Simulation summary

| Compound | Symmetry | Case | Functional | Theoretical band gap E$_g$ [eV] | experiment |
|---|---|---|---|---|---|
| RbMgAs | P2$_1$3, no. 198 | - | HSE06 | 1.32 | - |
| UO$_2$Br$_2$ | Pmna, no. 53 | - | HSE06 | 3.22 | - |
| ordered K$_{0.75}$Li$_{0.25}$I | R3m, no. 160 | - | HSE06 | 5.00 | - |
| CrLaO4Cl | C2/m, no. 12 | - | GW (G0W0@HSE06) | 4.39 | - |
| PdUO$_4$ | I4/mmm, no. 139 | - | HSE06 | 1.69 | - |
| GeTe | Pnma, no. 62 | - | optB88-vdW | 0.57 | GeTe (amorphous): optical gap 0.5 eV (300 K, photon energy where absorption coefficient is 100 cm-1, optical absorption) |
| ordered CuI$_{0.5}$Br$_{0.5}$ | P3m1, no. 156 | - | HSE06 | 2.42 | - |
| CsLuTe$_2$ | R-3m, no. 166 | - | HSE06 | 2.01 | - |
| HgS2O7 | C2/c | - | HSE06+D3 | 4.02 | - |
| Bi$_4$Se$_2$S | R-3m, no. 166 | - | optB86b-vdW | 0.00 | - |
| LaIrSi$_3$ | I4mm, no. 107 | - | LDA | 0.00 | band gap 0 eV (a metal, no gap) |
| Li$_3$(TeO$_3$)(OH) | P2$_1$/m, no. 11 | - | HSE06 | 5.01 | - |
| K$_2$MgCrF$_6$ | P4/mmm, no. 123 | - | r2SCAN | 1.19 | - |
| BaPb2TeO6 | R-3 | - | DD-r²SCANH with spin-orbit coupling | 4.84 | - |
| cubic antiperovskite Na$_3$OCl | - | - | HSE06 | 3.63 | - |
| TiSi$_3$C$_4$ | P-4m2, no. 115 | +2% biaxial strain in the (001) plane, other dimensions held | PBEsol | 1.01 | - |
| ThNH | Pnma, no. 62 | - | r²SCANh | 3.27 | - |
| SrH$_2$ | Fm-3m, no. 225 | - | QSGW | 4.17 | - |
| Hg$_3$HfCl$_6$ | P-1, no. 2 | - | HSE06+D3 | 2.61 | - |
| MnPtNi2 | Pmm2 | +2% biaxial strain in the (001) plane | LDA | 0.00 | - |
| SbSI | Pnma, no. 62 | - | HSE06 | 2.17 | band gap 1.89 eV (paraelectric orthorhombic Pnma, single crystal, 300 K, optical absorption spectroscopy) |
| B3 BeTe | - | - | GW (G0W0@PBE) | 2.76 | band gap 2.8 eV |
| Ba$_3$Fe$_2$O$_7$ | Cmce, no. 64 | - | HSE06 | 2.57 | - |
| SrSiOS$_2$ | P2$_1$, no. 4 | - | HSE06 | 5.05 | - |